Fe7Co3 (space group P3m1); vdW-DF2; average volume per atom 12.3 A^3/atom
A15 Mo$_3$Pt, +2% equibiaxial strain in (001); MACE-MPA-0 (machine-learned potential); average volume per atom 16.1 A^3/atom; vs experiment: unstrained Mo3Pt (Pm-3n): volume 15.50 Å³/atom (diffraction)
Li$_2$Sr$_3$Tl (space group P-3m1, no. 164); DFT (r2SCAN); average volume per atom 35.5 A^3/atom
Hg$_7$S$_2$Te$_5$ (space group R3m, no. 160), pressurized to 0.5 GPa; Stillinger-Weber (force field); average volume per atom 30.6 A^3/atom
Ni$_{31}$MnO$_{32}$ (space group Immm, no. 71); r2SCAN+U; average volume per atom 9.2 A^3/atom
CoPt$_2$Cu$_2$ (space group P-3m1, no. 164); PET-OMat-S (machine-learned potential); average volume per atom 13.4 A^3/atom
Na3TbY2Te6 (space group C2/m); r2SCAN+rVV10; average volume per atom 31.1 A^3/atom
AgCd$_2$AlSe$_4$ (space group Pmm2, no. 25); DFT (r2SCAN); average volume per atom 27.0 A^3/atom
YNi$_4$Ga (space group Cmmm, no. 65); DFT (r2SCAN); average volume per atom 13.8 A^3/atom
Rb4As2S5 (space group Cm); r2SCAN+rVV10; average volume per atom 32.8 A^3/atom
RbPmTe$_4$ (space group P4/nbm, no. 125); r2SCAN+rVV10; average volume per atom 36.0 A^3/atom
Ni$_2$CoGe (space group F-43m, no. 216); SevenNet-0 (machine-learned potential); average volume per atom 11.4 A^3/atom